Reported measurements

CsTlF3 (Fm-3m, 40 atoms per cell, synchrotron powder XRD) | experimental | unit cell volume 869.6 Å³
H4C5O3 (P212121, 48 atoms per cell, 100 K, diffraction) | experimental | unit cell volume 491.3 Å³
Cs4PbBr6 (trigonal zero-dimensional halide, R-3c, hexagonal axes, 66 atoms per cell, powder, 298 K, hexagonal setting, synchrotron XRD) | experimental | unit cell volume 2821 Å³
Cs2Hg3S4 (Ibam, Z = 4, 293 K, diffraction) | experimental | unit cell volume 1051 Å³
BaMnO3 (R-3m, hexagonal axes, 75 atoms per cell, powder X-ray diffraction) | experimental | unit cell volume 985.5 Å³
Fe (Im-3m, 2 atoms per cell, 298 K) | experimental | unit cell volume 23.64 Å³
MnFeAs (P-62m, 9 atoms per cell, diffraction) | experimental | unit cell volume 120.4 Å³
Mg3V2Si3O12 (Ia-3d, Z = 8, diffraction) | experimental | unit cell volume 1593 Å³